Calculated properties

We ran r2SCAN meta-GGA on the (10-10) surface of TiNb3S6 [P6322] (ending in half a plane of Nb2S4 over TiNb2S4) and found that its surface energy is 1.49 J/m2.
We ran r²SCAN+rVV10 on monoclinic arsenic telluride and found that its energy of formation is -0.01 eV/atom. Experimentally, it has a formation enthalpy of -37.7 kJ/mol (monoclinic, 298.15 K).
We ran r2SCAN meta-GGA on Sn vacancy in amorphous SnO2 (mean over sites, Fermi level at the valence band's top, against grey Sn) (remark: the same calculation in HSE06 failed its lab check; a learned potential made the glass) and found that its formation energy (charge -2) is 9.67 eV, its formation energy (charge -3) is 11.43 eV and its formation energy (charge -4) is 12.71 eV.
We ran DFT-LDA on MgB2GeN4 [I-42m] (remark: doubtful) and found that its hole mass (harmonic mean over directions) is 0.695 m_e.
We ran HSE06 hybrid DFT on Sc2InN3 [C2/m] and found that its calculated smallest direct gap is 2.117 eV.
When Ba4Ti3O10 [Fmm2] is calculated with r2SCAN meta-GGA (remark: signs depend on the cell's orientation), the piezoelectric stress coefficient (e15) is -3.75 C/m², the piezoelectric stress coefficient (e24) is -0.28 C/m², the piezoelectric stress coefficient (e31) is -2.43 C/m², the piezoelectric stress coefficient (e32) is -0.38 C/m² and the piezoelectric stress coefficient (e33) is -3.61 C/m².
We ran r²SCAN+rVV10 on Tl2CeS3 [C2/m] and found that its elastic constant (C44) is 20.2 GPa, its elastic constant (C55) is 21.7 GPa, its elastic constant (C66) is 18.2 GPa, its elastic constant (C15) is -7.4 GPa, its elastic constant (C25) is 11.1 GPa and its elastic constant (C35) is 2.0 GPa.
When ordered Cd0.2Zn0.8Te0.8S0.2 [Imm2] is calculated with r²SCAN+rVV10, the vibrational free energy (50 K) is 24 meV/atom, the vibrational free energy (100 K) is 18 meV/atom, the vibrational free energy (200 K) is -6 meV/atom, the vibrational free energy (298 K) is -43 meV/atom, the vibrational free energy (600 K) is -197 meV/atom and the vibrational free energy (1000 K) is -461 meV/atom.
We ran r2SCAN meta-GGA on Sr23HgZr4O32 [Amm2] and found that its density is 4.90 g/cm³, its energy above competing phases is 37 meV/atom and its cohesive energy is 5.66 eV/atom.
We ran HSE06 + spin-orbit coupling on holes in Al2GeO [I-42d] and found that its Seebeck coefficient at 300 K (doping 1e+18 per cm³) is 11 μV/K, its Seebeck coefficient at 300 K (doping 1e+19 per cm³) is 13 μV/K, its Seebeck coefficient at 300 K (doping 1e+20 per cm³) is 27 μV/K and its Seebeck coefficient at 300 K (doping 1e+21 per cm³) is 27 μV/K.
When La2Pd4Zn3Ge [P-4m2] is calculated with r2SCAN meta-GGA, the colour CIELAB (L*) is 80, the colour CIELAB (a*) is -2, the colour CIELAB (b*) is 13 and the colour CIELAB (C*) is 13.
We ran HSE06 hybrid DFT on C6H14N8NiO2 [P21/c] and found that its calculated least direct gap is 3.04 eV and its calculated band gap with spin-orbit coupling is 2.88 eV.
We ran PET-MAD-S 1.6 (machine-learned potential) on LiBi4Nb3O14 [C2/c] (applied [001]–[010] shear of +4.5%) and found that its energy relative to the unstrained cell is 4.426 meV/atom and its shear stress is 2.304 GPa.
When the (100) surface of SrCuPtGe2 [I-4m2] (12.9 Å film) is calculated with r2SCAN meta-GGA, the work function is 3.74 eV.
When the (100) surface plane of B1 zinc oxide (top layer ZnO, then ZnO) is calculated with r2SCAN meta-GGA, the surface energy is 0.85 J/m2.
When K2US4 [I4/mmm] is calculated with r²SCAN with independent particles and HSE06's gap, at long wavelengths, the long-wave birefringence by independent particles is 0.236 and the long-wave refractive index by independent particles is 2.57.
When Tl4Pa3SbO12 [Im-3m] is calculated with HSE06 hybrid DFT, the calculated band gap with spin-orbit coupling is 3.39 eV.
We ran r²SCAN+rVV10 on WSe2 on In2Se3-oct (remark: unreliable, as it has next to no gap) and found that its binding energy is 15.53 meV/Å², its spacing is 3.483 Å and its interface dipole is -0.256 eV.
When electrons in Ba2LaSbO6 [C2/m] is calculated with HSE06 + spin-orbit coupling, the highest power factor over relaxation time (with a coefficient of at least 100 microvolt per K, 300 K) is 6.2 ×10¹⁰ W/(m K² s).
We ran r2SCAN meta-GGA on alpha-PbO2-type germanium dioxide [Pbcn] (temperature: 300, grain: 20) and found that its lattice thermal conductivity in its best direction at 300 K by the Boltzmann equation in r2SCAN is 31.23 W/(m K), its mean lattice thermal conductivity with one isotope of each element at 300 K by the Boltzmann equation in r2SCAN is 30.07 W/(m K), its share of the heat-carrying phonons' scattering that is by four-phonon collisions at 300 K by the Boltzmann equation in r2SCAN is 1.8 %, its free path beyond which half of the heat is carried at 300 K by the Boltzmann equation in r2SCAN is 77.3 nm, its lattice thermal conductivity along a at 300 K by the Boltzmann equation in r2SCAN is 30.33 W/(m K) and its lattice thermal conductivity along b at 300 K by the Boltzmann equation in r2SCAN is 25.15 W/(m K). As measured, GeO2 (P42/mnm) has a thermal conductivity of 52.9 W/(m K) (film, 1100 nm, along c, 300 K, time-domain thermoreflectance).
We ran r²SCAN + spin-orbit coupling on holes in ordered Sr0.5Ca0.5F2 [R-3m] and found that its highest power factor over relaxation time (300 K) is 23 ×10¹⁰ W/(m K² s), its highest power factor over relaxation time (600 K) is 25 ×10¹⁰ W/(m K² s) and its highest power factor over relaxation time (900 K) is 22 ×10¹⁰ W/(m K² s).
We ran DFT (PBEsol) on the (11-20) surface plane of AgIn3 [P-6m2] (film 8.1 angstroms in thickness) (remark: doubtful: the cells may differ in a second way, such as a distortion that only some of them made, so their differences needn't come from the stated change) and found that its surface energy is 0.43 J/m2.
When N_O in ordered Hg0.5Cd0.5O [C2/m] (host decomposition products as atomic reservoirs) is calculated with r²SCAN with HSE06 band edges (remark: The perfect crystal gains by a distortion that a defect or a carrier set off in another calculation, so it is probably unstable at 0 K, and these numbers are for the undistorted form), the formation energy with Fermi level in mid gap is 4.30 eV.
We ran r²SCAN+rVV10 on a PtSSe/WSi2N4 heterobilayer and found that its binding energy is 17.48 meV/Å², its spacing is 3.405 Å and its interface dipole is 0.159 eV.